DFT results

Crystal & Space group & System & measured & Functional & Remark & Result \\
\hline
RhSrGeN (100) & P4/nmm & RhSrGeN termination above RhSrGeN & - & r2SCAN & - & direction-averaged surface stress (tensile positive) 1.2 N/m \\
Co7Fe & Fmmm & - & - & r2SCAN & - & CIELAB lightness 83; CIELAB red-green coordinate a* -1; b* coordinate in CIELAB colour space 9; C* (CIELAB color) 9 \\
MgSiO3 & Pmma & - & - & PBEsol+D3(BJ) & doubtful: it includes the strain energy of another functional's geometry & ΔE relative to Cmcm -14.27 meV per atom \\
CoNbZr & Fddd & - & - & r2SCAN & - & ρλ figure of merit along the worst transport axis 19.5 ×10⁻¹⁶ Ω m² \\
TiSc4N4 & I4/m & - & - & r2SCAN & - & square root of the c-axis mean-square displacement (MSD) of Sc at 298 K 0.057 Å; 298 K rms displacement ⟨u_⊥c²⟩^(1/2) of scandium atoms 0.056 Å; square root of the c-axis mean-square displacement (MSD) of Ti at 298 K 0.064 Å; 298 K rms displacement ⟨u_⊥c²⟩^(1/2) of titanium atoms 0.060 Å; square root of the c-axis mean-square displacement (MSD) of N at 298 K 0.065 Å; 298 K rms displacement ⟨u_⊥c²⟩^(1/2) of nitrogen atoms 0.064 Å \\
Cr2Se3 & P-31c & - & Cr2Se3 (R-3): volume 19.49 Å³/atom (diffraction) & r2SCAN & - & mean atomic volume 20.5 Å³ per atom \\
MoCaF5 & P2_1/c & - & - & r2SCAN+U shifted to the HSE06 gap & - & refractive index (589 nm, 6° from c) 1.53; refractive index at 589 nm nearly normal to the bc plane 1.54; nb(589 nm) 1.55 \\
α-AlTi3C2 & - & - & - & r2SCAN & - & a-axis thermal pressure coefficient at 300 K 3.4 MPa/K; temperature derivative of thermal pressure in the b direction at 300 K 3.4 MPa/K; c-axis thermal pressure coefficient at 300 K 2.9 MPa/K \\
CoAgTlBr4 & I-4 & - & - & HSE06 & - & theoretical direct band gap 3.27 eV; theoretical SOC-corrected band gap 3.08 eV \\
ullmannite-type IrSbSe & P213 & - & - & r2SCAN & - & high-frequency edge of the phonon DOS 244 cm⁻¹; highest Γ-point LO phonon wavenumber 240 cm⁻¹; phonon band centre 171 cm⁻¹; Debye temperature ΘD based on the mean phonon frequency ⟨ω⟩ 329 K; widest phononic band gap 16 cm⁻¹; zero-point energy 31.9 meV per atom \\
Mo2O3 & R-3c & (11-23) surface & - & r2SCAN & - & vacuum work function 3.63 eV \\
C2H6ClN5O4 & P-1 & - & - & r2SCAN+rVV10 & - & Vzz at the Cl nucleus -0.37 ×10²¹ V/m²; η of the EFG at Cl 0.71; magnitude of the Cl quadrupole coupling constant 0.734 MHz; highest-frequency Cl NQR line 0.397 MHz \\
Al2CrZr6 & P-62m & - & - & r2SCAN+SOC & - & magnetocrystalline anisotropy coefficient 0.041 MJ/m³; magnetocrystalline anisotropy energy 0.049 meV per magnetic atom \\
SrAlSb2 & C2/c & - & - & r2SCAN+rVV10 & - & energy above the hull (EAH) 102 meV per atom; atomization energy per atom 3.44 eV atom⁻¹; crystallographic density Dx 4.60 g/cm3; formation energy E_f calculated with spin–orbit coupling (SOC) -0.616 eV atom⁻¹ \\
Ag3VS3Te & R3m & - & - & r2SCAN & - & θD^el 160.1 K \\
Ge2V2O7 & C2/c & - & - & r2SCAN+U shifted to the HSE06 gap & - & refractive index (589 nm, 17° from c) 1.84; real part of the refractive index at 589 nm with the electric field 37° off the a axis 1.89; nb(589 nm) 1.92 \\
Ti2NAs & P6_3/mmc & neutral arsenic monovacancy, 32-atom supercell, referenced to the pure elements & - & optPBE-vdW & doubtful: it includes the strain energy of another functional's geometry & formation enthalpy 2.19 eV \\
Tl3Bi(PO4)2 & P-3m1 & - & - & r2SCAN shifted to the HSE06 gap+SOC & - & direct absorption edge (α = 1 μm⁻¹) 4.22 eV; theoretical onset–gap separation (E_onset − E_gap) 0.06 eV; direct absorption edge (α = 10 μm⁻¹) 4.37 eV; direct absorption coefficient at 589 nm 0.00 per μm; ideal solar conversion efficiency of a 0.5 micron thick PV cell without phonon-assisted absorption 0.0 % \\
Y2SrS4 & Cmcm & - & - & r2SCAN+SOC & - & intrinsic thermopower at 900 K -576 uV/K \\
LaAgSbF & P4/nmm & - & - & PET-MAD-S 1.6 (machine-learned potential) & without LO-TO splitting & highest phonon wavenumber at q = 0 (without LO–TO splitting) 239 cm⁻¹ \\
CoRhCaP2 & I-4m2 & P = 16 GPa & - & HSE06 & - & theoretical band gap Eg 0.00 eV \\
Zn2Al2Se5 & P-3m1 & - & - & PBEsol+D3(BJ) & - & min. optical phonon freq. at Γ (imag. as negative) -55.92 cm⁻¹ \\
Ni5Co4FeMn2 & Pmm2 & +3% (001) biaxial strain & - & MACE-MPA-0 (machine-learned potential) & - & E(ε) − E(0) 12.12 meV per atom; mean in-plane stress (negative in compression) 5.158 GPa \\
Ru2CoRbO8 & C2/m & - & - & r2SCAN & - & average Co spin magnetic moment within the atomic sphere 2.53 Bohr magnetons \\